Simulation summary

## tetragonal YC2 (space group I4/mmm, tetragonal)
r2SCAN results
ΔSC: 0.48 meV
relative width of the superconducting gap distribution: 22 %
λL: 35 nm
SC coherence length (ξ): 290 nm
renormalized Sommerfeld coefficient γ0(1 + λep): 2.7 mJ/(K² mol of formula units)
sum of the spin-up and spin-down DOS at the Fermi energy: 0.25 per eV per atom
experiment: Sommerfeld coefficient 2.79 mJ/(mol K²) (by heat capacity)